DFT results

According to r²SCAN+rVV10, cubic Bi₃Sr (Pm-3m, #221) (remark: metallic, and in good metals electrons carry most of the heat) has an electronic part of the thermal conductivity (WF law, r2SCAN, 300 K) of 17 W/mK, a bulk-to-shear modulus ratio of 3.38, a longitudinal wave velocity of 2.68 km s⁻¹, a S-wave velocity V_S of 1.24 km s⁻¹, an average sound velocity of 1.39 km s⁻¹, a Debye temp. of 131 K and a lower limit of lattice thermal conductivity of 0.29 W/mK. At the r²SCAN+rVV10 level, P21/m ZrSe3(001) on P-4m2 AlInP2(001) [zincblende (100)] shows a work per unit area to separate the interface into two free surfaces of 0.31 J/m2, a shortest interatomic distance across the interface of 2.70 Å and an interface dipole potential step ΔV of 0.26 eV. At the vdW-DF-cx level, wurtzite-derived MoZn₃N₄ (-2% biaxial strain in the (001) plane) shows a calculated bandgap of 2.06 eV. According to r²SCAN with spin–orbit coupling, monoclinic IrSiTe (P2₁/c, #14) (remark: The undoped crystal's own electrons and holes change the coefficient by 10 μV/K or more up to 10¹⁸ per cm³ at 900 K, and the second set's often at heavier doping and lower temperature too. Those values hang on the gap, and on giving electrons and holes the same relaxation time. r2SCAN usually makes a gap too narrow. HSE06 gives these bands a gap of 1.51 eV) has a S (undoped, 600 K) of 399 μV/K and a S (undoped, 900 K) of 251 μV/K. At the r²SCAN+rVV10 level, R-3m Ti₅Al₂C₃(0001)/4H SiC(0001)A shows a shortest interatomic distance across the interface of 2.21 Å. According to r2SCAN, Ca4PtO6 (R-3c) has a V/N of 12.8 A^3/atom. In the lab, it shows a volume of 12.87 Å³/atom (296 K, diffraction). According to rVV10, triclinic C₄Br₄S₃ (P-1, #2) (+1.5% biaxial strain in the (010) plane, other dimensions held) has a reciprocal of the direction-averaged inverse hole effective mass of 2.643 m_0, an E(ε) − E(0) of 0.999 meV atom⁻¹ and a half-trace of the in-plane stress tensor (compression negative) of 0.452 GPa. According to CHGNet 0.3.0 (machine-learned potential), rhombohedral manganese hexafluorozirconate (R-3, #148) has a V/N of 18.1 A^3/atom. At the r2SCAN level, orthorhombic In₂Au₃MgY₃ (Amm2, #38) shows a density of states at the Fermi level with spin-orbit coupling of 0.54 per eV per atom. According to r²SCAN+rVV10, tetragonal CuTl₂RbCl₅ (I4/mcm, #140) has a nearest-neighbour Cu–Cl distance of 2.25 Å, a nearest-neighbour Tl–Cl distance of 3.05 Å and a nearest-neighbour Rb–Cl distance of 3.45 Å. At the r2SCAN level, the (001) surface of PdNi (C2/m) (4.3 Å film) shows a D(E) averaged from about 0.2 eV below to about 0.2 eV above E_F of 1.194 states/eV per atom, a DOS spin polarization near E_F of -73.65 % and a largest atomic spin magnetic moment of 0.913 μB. According to r2SCAN, orthorhombic BiAu₃Ba₂ (Fmmm, #69) has a N_5d(E_F) of Ba in states/(eV·Ba atom) of 0.36, a N_5d(E_F) of Au in states/(eV·Au atom) of 0.064, a N_6s(E_F) of Bi in states/(eV·Bi atom) of 0.013 and a N_6p(E_F) of Bi in states/(eV·Bi atom) of 0.45. At the r2SCAN level, hexagonal IrCo₇ (30-31) (P-6m2, #187) shows a surface formation energy of 2.48 J/m2. According to r²SCAN with HSE06 band edges, Geᵢ in orthorhombic ordered Sn₀.₈₇₅Ge₀.₁₂₅O₂ (Immm, #71) (in the growth that favours it most) (remark: further charges may be stable) has a formation energy at the VBM for charge state +4 of -6.75 eV and a formation energy at the VBM for charge state 0 of 3.88 eV. At the r2SCAN level, a hole trapped by its own lattice distortion in B3 beryllium telluride (remark: no self-trapped carrier was found) shows a polaron stabilization energy of 0.00 eV. At the r²SCAN+rVV10 level, struvite-type KMgAsO₄·6H₂O shows a ΔH_f of -1.37 eV/atom.